Simulation summary

Mg₂O₂Cl₂ (P-3m1)
functional: r2SCAN+rVV10
atomic volume: 15.4 A^3/atom

Ga₄Cu₅Ca₂ (Fmmm)
functional: DFT-r2SCAN
atomic volume: 17.1 A^3/atom

HfScCuGe₂Se₆ (Pmn2₁)
functional: r2SCAN+D4
atomic volume: 24.3 A^3/atom

Al₂Fe₅Cr (I4/mmm)
functional: DFT (LDA)
atomic volume: 10.6 A^3/atom

VIr3 (Pmmn)
functional: DFT-r2SCAN
atomic volume: 13.8 A^3/atom
measured: VIr3 (Pm-3m): volume = 13.85 Å³/atom (diffraction)

SnInPt (F-43m)
functional: PET-OMAD-S (machine-learned potential)
atomic volume: 21.8 A^3/atom

BiHfGe2O8 (I-4m2)
functional: DFT-r2SCAN
atomic volume: 12.4 A^3/atom

GaSrTeO₅ (C2/c)
functional: DFT-r2SCAN
atomic volume: 14.1 A^3/atom

4H-SiC (P63mc), +0.5% biaxial strain in the (10-10) plane
functional: DFT-r2SCAN
atomic volume: 10.4 A^3/atom
measured: unstrained SiC (24-layer polytype, R3m): volume = 10.37 Å³/atom (diffraction)

RuMnAs (Pnma)
functional: DFT-r2SCAN
atomic volume: 15.0 A^3/atom
measured: RuMnAs (P-62m): volume = 14.76 Å³/atom (diffraction)

Zn₃Cd₂STe₄ (R3m)
functional: DFT-r2SCAN
atomic volume: 29.2 A^3/atom

InAl3O6 (R3)
functional: DFT-r2SCAN
atomic volume: 9.4 A^3/atom

Zn3SeTe2 (I-4m2)
functional: PET-MAD-S 1.6 (machine-learned potential)
atomic volume: 26.5 A^3/atom

SnRh₄Y₅ (P4/mmm)
functional: DFT-r2SCAN
atomic volume: 21.3 A^3/atom

Cu3(TeO3)2Br2 (C2/m)
functional: r2SCAN+U+rVV10
atomic volume: 17.3 A^3/atom
measured: volume = 17.61 Å³/atom (diffraction)

Fe₂Mn₈V₉ (R-3m)
functional: DFT-r2SCAN
atomic volume: 13.0 A^3/atom

Ni
functional: DFT-r2SCAN
atomic volume: 10.5 A^3/atom
measured: volume = 10.94 Å³/atom (diffraction)

WNi₂Fe (P4/mmm)
functional: DFT-PBEsol
atomic volume: 11.4 A^3/atom

Mo₂SSe₃ (Cm), at 0.5 GPa
functional: vdW-DF2
atomic volume: 22.9 A^3/atom

Al₃Ti₂W (Amm2)
functional: PET-MAD-S 1.6 (machine-learned potential)
atomic volume: 15.7 A^3/atom

ZnSc₂GdN (P4/mmm)
functional: MACE-MPA-0 (machine-learned potential)
atomic volume: 18.7 A^3/atom

Pd₂Ni₄Mg₃Sb₃ (Imm2)
functional: DFT-r2SCAN
atomic volume: 15.3 A^3/atom

SbAlO₂S (P4mm)
functional: HISS
atomic volume: 14.4 A^3/atom

Be4H7Cl (Pmn21)
functional: DFT-r2SCAN
atomic volume: 9.7 A^3/atom

Ta3C (C2/m)
functional: DFT-r2SCAN
atomic volume: 15.0 A^3/atom

Y3InO (Pm-3m)
functional: DFT-HSE06
atomic volume: 21.6 A^3/atom

Zr₂YCa₃N₆ (C2/m)
functional: DFT-r2SCAN
atomic volume: 13.8 A^3/atom

Mo₃TiS₂Se₆ (P3m1)
functional: GFN1-xTB (tight binding)
remark: doubtful: it relaxed to a cell whose proportions differ from the given one's by over 8%
atomic volume: 19.4 A^3/atom

Zn₄CdTe₅ (R3m)
functional: HSE06+D3
atomic volume: 28.7 A^3/atom

Cd3CaO4 (Cmmm), +1% biaxial strain in the (001) plane
functional: DFT-PBEsol
atomic volume: 13.3 A^3/atom

Ta₂CuO₆ (Cmmm)
functional: DFT-PBEsol
atomic volume: 11.4 A^3/atom

Ni₃S (C2/m), at 15 GPa
functional: DFT-PBEsol
atomic volume: 10.6 A^3/atom